Calculated properties

PET-OMat-S (machine-learned potential) run on tetragonal TeZn in #136 finished: orientation-averaged phonon thermal conductivity at 300 K = 5.385 W/(m K), κph(300 K) perpendicular to the c axis = 4.703 W/(m K), lattice contribution to the c-axis thermal conductivity at 300 K = 6.751 W/(m K), average lattice thermal conductivity of the isotopically pure crystal at 300 K = 5.517 W/(m K); vs experiment: TeZn (F-43m): thermal conductivity 18 W/(m K) (300 K)
DFT-r2SCAN run on tetragonal Al5GaP6 in #115, at 3 GPa finished: orientation-averaged phonon thermal conductivity at 300 K = 54.72 W/(m K), κph(300 K) perpendicular to the c axis = 62.54 W/(m K), lattice contribution to the c-axis thermal conductivity at 300 K = 39.08 W/(m K), average lattice thermal conductivity of the isotopically pure crystal at 300 K = 55.45 W/(m K)
PET-OMAD-S (machine-learned potential) run on rhombohedral Al4As3P in #160, at 2 GPa finished: orientation-averaged phonon thermal conductivity at 300 K = 43.16 W/(m K), κph(300 K) perpendicular to the c axis = 48.08 W/(m K), average lattice thermal conductivity of the isotopically pure crystal at 300 K = 43.16 W/(m K)
PET-MAD-S 1.6 (machine-learned potential) run on pyrite FeS2, at 10 GPa finished: orientation-averaged phonon thermal conductivity at 300 K = 52.81 W/(m K), average lattice thermal conductivity of the isotopically pure crystal at 300 K = 56.16 W/(m K); vs experiment: FeS2 (pyrite, Pa-3) at ambient pressure: thermal conductivity 37.9 W/(m K) (273 K)
PET-OMat-S (machine-learned potential) run on ZnIn2O4 in Imma finished: orientation-averaged phonon thermal conductivity at 300 K = 8.874 W/(m K), average lattice thermal conductivity of the isotopically pure crystal at 300 K = 8.915 W/(m K)
DFT-PBEsol run on rhombohedral Ge4Pb3 in #166 (remark: doubtful; metallic, and in good metals electrons carry most of the heat; the lattice part leaves out scattering by electrons, so may be too high) finished: orientation-averaged phonon thermal conductivity at 300 K = 4.315 W/(m K), κph(300 K) perpendicular to the c axis = 4.792 W/(m K), lattice contribution to the c-axis thermal conductivity at 300 K = 3.360 W/(m K), average lattice thermal conductivity of the isotopically pure crystal at 300 K = 4.384 W/(m K)
PET-OMat-S (machine-learned potential) run on γ-N4Si3, uniaxial [111] strain of +3% finished: orientation-averaged phonon thermal conductivity at 300 K = 73.25 W/(m K), κph(300 K) perpendicular to the c axis = 74.14 W/(m K), lattice contribution to the c-axis thermal conductivity at 300 K = 71.45 W/(m K), average lattice thermal conductivity of the isotopically pure crystal at 300 K = 74.83 W/(m K); vs experiment: unstrained N4Si3 (P63/m): thermal conductivity 69 W/(m K) (in the basal plane, 300 K); unstrained N4Si3 (β, P63/m): thermal conductivity 0.3 W/(cm K), or 30 W/(m K) (ceramic, 298 K, hot-pressed), thermal conductivity 180 W/(m K) (along c, from thermal diffusivity)
DFT-r2SCAN run on MgZnO2 in I41/amd finished: orientation-averaged phonon thermal conductivity at 300 K = 16.21 W/(m K), κph(300 K) perpendicular to the c axis = 16.88 W/(m K), average lattice thermal conductivity of the isotopically pure crystal at 300 K = 16.44 W/(m K)
PET-OMAD-S (machine-learned potential) run on 2H-ScCuO2 in P63/mmc, +1.12% shear strain between [0001] and [11-20] (remark: doubtful: differences from other cells or methods may come from unequal k-meshes, smearings or other settings) finished: orientation-averaged phonon thermal conductivity at 300 K = 9.122 W/(m K), κph(300 K) perpendicular to the c axis = 9.877 W/(m K), lattice contribution to the c-axis thermal conductivity at 300 K = 7.613 W/(m K), average lattice thermal conductivity of the isotopically pure crystal at 300 K = 9.180 W/(m K)
PET-OMAD-S (machine-learned potential) run on In4Ga2Sb3As3 in P3m1 (remark: metallic, and in good metals electrons carry most of the heat; the lattice part leaves out scattering by electrons, so may be too high) finished: orientation-averaged phonon thermal conductivity at 300 K = 6.969 W/(m K), κph(300 K) perpendicular to the c axis = 7.237 W/(m K), lattice contribution to the c-axis thermal conductivity at 300 K = 6.431 W/(m K), average lattice thermal conductivity of the isotopically pure crystal at 300 K = 7.003 W/(m K)
DFT-r2SCAN run on hexagonal BeBiNa in #194 finished: orientation-averaged phonon thermal conductivity at 300 K = 5.486 W/(m K), κph(300 K) perpendicular to the c axis = 7.708 W/(m K), average lattice thermal conductivity of the isotopically pure crystal at 300 K = 5.486 W/(m K)
PET-MAD-S 1.6 (machine-learned potential) run on GaAl2P3 in P3m1, at 1 GPa finished: orientation-averaged phonon thermal conductivity at 300 K = 53.02 W/(m K), κph(300 K) perpendicular to the c axis = 60.10 W/(m K), lattice contribution to the c-axis thermal conductivity at 300 K = 38.85 W/(m K), average lattice thermal conductivity of the isotopically pure crystal at 300 K = 54.34 W/(m K)